DFT (r2SCAN) predicts that calcium carbonate (CaCO3) (P-1, no. 2) has a V/N of 12.0 Å³ per atom. Measurements on it find a volume of 11.35 Å³/atom (293 K, diffraction).
HISS gives L12 VIr3 a V/N of 13.5 Å³ per atom. In experiments on VIr3 (Pm-3m), the volume is 13.83 Å³/atom (diffraction).